Simulation summary

CdI2-type platinum(IV) oxide by GW (G0W0@r²SCAN) => calculated lowest direct bandgap 3.35 eV, Z(VBM) 0.74, quasiparticle weight at the conduction band minimum 0.76, calculated energy gap including spin-orbit interaction 2.79 eV, calculated minimum direct band gap with spin-orbit coupling 3.32 eV; vs expt.: PtO2 (P-3m1): band gap 1.3 eV (film, optical)
tetragonal V2Te in P4/nmm by rVV10 => C33 79.94 GPa, C44 11.05 GPa, Poisson's ratio from the Hill-averaged bulk and shear moduli 0.327
monoclinic Eu(CO3)F in C2 by r2SCAN meta-GGA => ΔE_hull 0.0 meV per atom, E_coh 5.80 eV per atom, density ρ 5.54 g/cm³
C11H19N3O3 in P1 by HSE06 hybrid DFT => calculated bandgap 6.16 eV
wurtzite gallium(III) phosphide in P63mc, under 1.5 GPa by GFN1-xTB (tight binding) => atomic volume 22.1 Å3/atom; vs expt.: GaP (F-43m) at ambient pressure: volume 20.24 Å³/atom (diffraction)
monoclinic CrN6H18I7 in C2/m by r²SCAN+U+rVV10 => absolute value of the spin moment μS at the Cr site (SOC included) 2.55 μB, net spin magnetisation including spin-orbit coupling 3.00 μB per formula unit
monoclinic BaGe3Te4 in Pm by WC => calculated direct gap Eg,dir 0.575 eV
triclinic C14H28CoN2O16P4 in P-1 by r²SCAN+rVV10 => density-of-states mass of conduction electrons 13 mₑ, effective density of states in the conduction band at room temperature 1.1e+21 cm⁻³, splitting between the lowest CB and the next like-spin CB 1.10 eV, ΔE from CBM to opposite-spin CBM 1.10 eV, mh* (DOS) 13 mₑ, effective DOS Nv (T = 300 K) 1.2e+21 cm⁻³
orthorhombic Sc4Ni2In3Si in Pmc21 by r2SCAN meta-GGA => ΔEf -0.59 eV per atom
HfZr2NbTe8 in P-1 by r²SCAN+D3(BJ) => cell parameter a 3.892 Å, b 6.745 Å, lattice parameter c 14.06 Å
LaCuOSe in P4/nmm by HSE06 hybrid DFT => calculated bandgap 2.72 eV; vs expt.: band gap 2.8 eV (powder, diffuse reflectance absorption edge)
trigonal RbYZnCl6 in P-31c by r²SCAN+rVV10 => number of 4p electrons per rubidium atom in filled states 6.0, DOS-weighted average of E − E_VBM over occupied Rb 4p states -8.14 eV, number of 4d electrons per yttrium atom in filled states 1.6, number of 3d electrons per zinc atom in filled states 10, DOS-weighted average of E − E_VBM over occupied Zn 3d states -4.55 eV, number of 3p electrons per chlorine atom in filled states 5.6
tetragonal La2IrSn8 in P4/mmm by r2SCAN meta-GGA => N_5d(EF) of La in states/(eV·La atom) 0.25, N_4f(EF) of La in states/(eV·La atom) 0.14, N_5d(EF) of Ir in states/(eV·Ir atom) 0.19, N_5s(EF) of Sn in states/(eV·Sn atom) 0.048, N_5p(EF) of Sn in states/(eV·Sn atom) 0.22
trigonal ScInIrO6 in P-31c, for T = 300 K by r2SCAN meta-GGA => cubic anharmonic force as a percentage of the harmonic force at classical thermal displacements 15, percent 4-phonon contribution to τ⁻¹ of heat-carrying phonons 4, tunnelling contribution as a percentage of thermal conductivity 3
La2Rh2Sn in Immm by r2SCAN meta-GGA => reflectivity at 450 nm 47 %, reflectivity at 550 nm 48 %, reflectivity at 633 nm 51 %, reflectivity at 650 nm 50 %
monoclinic RbKO2 in C2/c by PET-MAD-S 1.6+D3(BJ) (machine-learned potential) => lowest optical-branch frequency at the BZ center (negative for an imaginary mode) 67.81 cm⁻¹
tetragonal AlTaVO6 in P42nm by r²SCAN+U => number of 2p electrons per oxygen atom in filled states 5.0, DOS-weighted average of E − E_VBM over occupied O 2p states -3.39 eV
CaMgTe2 in R-3m by ωB97X => calculated bandgap 6.49 eV
LiMnPuO6 in P-31c by r²SCAN+U => ΔE_hull 206 meV per atom, density ρ 6.38 g/cm³
monoclinic Co2Ag2Rh3 in Cm by DFT (PBEsol) => atomic volume 13.6 Å3/atom
rhombohedral Ba2Mg(BO3)2 in R-3m by r2SCAN meta-GGA => shear modulus G 26.9 GPa, Young modulus 73.9 GPa, negative ratio of transverse to axial strain 0.37, density ρ 5.05 g/cm³, bulk modulus −V(∂P/∂V) 88.4 GPa, universal elastic anisotropy index 12
type-I clathrate Ge19P4Br4 by r2SCAN meta-GGA => CBM effective mass 0.33 mₑ
tetragonal Fr3Hg2Cl2F5 in I4/mmm by r²SCAN+rVV10 => energy separation between the two highest valence bands 0.35 eV
CuCrF5 in C2/c by r²SCAN+U => density ρ 4.13 g/cm³